DFT results

Within r2SCAN, As2 Ge1 Rh3 Sc3 (P-62m) is found to have a V/N of 16 Å3/atom.

dititanium trioxide (Ti2O3) (Fddd) was studied in r2SCAN, where its V/N equals 11 Å3/atom. When Ti2O3 (R-3c) is measured, the volume is 10.53 Å³/atom (diffraction).

NiFeIrO6 (P-31c) was studied in r²SCAN+U, where its V/N equals 10 Å3/atom.

Within PBE0, Ge3 Ni1 Y1 (Cmmm) is found to have a V/N of 18 Å3/atom.

Within PET-OMat-S (machine-learned potential), T2-MgAl2C2 (P-3m1) is found to have a V/N of 12 Å3/atom. As measured, it has a volume of 11.49 Å³/atom (298 K, diffraction).

Ca1 Co2 H6 (Pmma) was studied in r2SCAN, where its V/N equals 8 Å3/atom.

Ga2AlAs3 (Cmc21) (Cmc21 order with 56% unlike pairs) was studied in GFN1-xTB (tight binding), where its V/N equals 23 Å3/atom.

Within PET-MAD-S 1.6 (machine-learned potential), Ti10Zn8AlGa (I4/mmm) is found to have a V/N of 15 Å3/atom.

Mg4 Mo2 O9 (C2/c) was studied in r²SCAN+U, where its V/N equals 11 Å3/atom.

antimony(III) sulfide (Sb2S3) (Pnma) was studied in HSE06+D3, where its V/N equals 23 Å3/atom. Experimentally, Sb2S3 (Pnma) has a volume of 24.37 Å³/atom (diffraction).

Within PET-OMat-S (machine-learned potential), Ag2 Ni1 O4 Pt1 (P2/m) (ε_[010] = +1.5%, uniaxial) is found to have a V/N of 14 Å3/atom.

C3 Mo2 Nb4 Sn3 (C2/c) was studied in r2SCAN, where its V/N equals 15 Å3/atom.

Within MACE-MPA-0 (machine-learned potential), Ba1 Zn1 (Cmcm) (remark: doubtful: it relaxed to a cell whose proportions differ from the given one's by over 8%) is found to have a V/N of 36 Å3/atom.

Within r2SCAN, CdI2-type titanium(II) chloride (remark: it relaxed far from the starting structure) is found to have a V/N of 50 Å3/atom.

Within r2SCAN, Mo36Se43 (P3) is found to have a V/N of 24 Å3/atom.

Within PET-MAD-S 1.6+D3(BJ) (machine-learned potential), indium(II) telluride (InTe) (R3m) (under biaxial strain of -1.5% in the (0001) plane) is found to have a V/N of 34 Å3/atom. When unstrained InTe (Fm-3m) is measured, the volume is 29.22 Å³/atom (diffraction).

Cs2 K2 P2 Zn1 (R-3m) (under biaxial strain of -0.75% in the (11-20) plane) was studied in PET-MAD-S 1.6 (machine-learned potential), where its V/N equals 38 Å3/atom.

Within r²SCAN+D3(BJ), Cd2 In1 O8 Sc3 (R-3m) (under biaxial strain of -3.6% in the (0001) plane) is found to have a V/N of 13 Å3/atom.

Within HSE06+D3(BJ), S3 Se1 Sn2 (C2/m) is found to have a V/N of 23 Å3/atom.

Within r²SCAN+rVV10, LiCePo2 (R-3m) is found to have a V/N of 33 Å3/atom.

La1 Mg1 Y1 (I4mm) was studied in HSE06, where its V/N equals 32 Å3/atom.

Ba2LaPdO6 (Fm-3m) was studied in r2SCAN, where its V/N equals 16 Å3/atom.

Ca1 F6 Mn1 (Fm-3m) was studied in r²SCAN+U, where its V/N equals 17 Å3/atom.

Within r²SCAN+rVV10, Al2 La6 Se14 Si1 (P3) is found to have a V/N of 26 Å3/atom.